Calculated properties

formula  space group  system  functional  remark  result  observed
SrCa3Zn2N4  Amm2  -  optB88-vdW  doubtful: it includes the strain energy of another functional's geometry  mixing energy relative to Ca2ZnN2 and Sr2ZnN2 in the I4/mmm structure 25.67 meV atom⁻¹  -
ScPd2Al  P6_3/mmc  -  r²SCAN  -  formation energy -0.92 eV/atom  -
Lu2TaReN6  Pc  -  r2SCAN+rVV10  -  atomic volume 11.6 Å³/atom  -
WSiC2  P-4m2  -  r²SCAN  -  atomic volume 11.8 Å³/atom  -
CaThSe2  R3m  -  r²SCAN  -  net magnetic moment μ 0.00 Bohr magnetons per atom  -
KLiP2O6  C2  -  G0W0@r2SCAN  -  calculated direct–fundamental quasiparticle gap difference (G₀W₀, electron–hole interaction neglected) 0.16 eV  -
NbMo2N  P4/nmm  -  r²SCAN  -  atomic volume 13.2 Å³/atom  -
CuZnSb  F-43m  -  isotropic Eliashberg theory in r2SCAN  -  T_c (isotropic Migdal–Eliashberg) 0.3 K  -
Zr2TiI6  P2_1/m  -  r2SCAN+rVV10  -  formation energy -0.98 eV/atom  -
Ru2CuAl  Fm-3m  -  GGA-PBEsol  -  bulk elastic modulus 230 GPa  -
Ba2TeClF2  Cmmm  -  HSE  -  calculated E_g^dir 2.39 eV  -
zincblende boron monophosphide  -  under 10 GPa  GGA-PBEsol  -  G_H 175.7 GPa; Young's modulus (Voigt–Reuss–Hill average) 410.4 GPa; second-order elastic constant C11 390.3 GPa; second-order elastic constant C12 113.8 GPa; second-order elastic constant C44 206.3 GPa  BP (F-43m) at ambient pressure: shear modulus = 136 GPa, Young's modulus = 362 GPa (polycrystal, nanoindentation); BP (zincblende, F-43m) at ambient pressure: C11 = 315 GPa, C12 = 100 GPa (298 K, Brillouin scattering), C44 = 160 GPa (298 K, Brillouin scattering)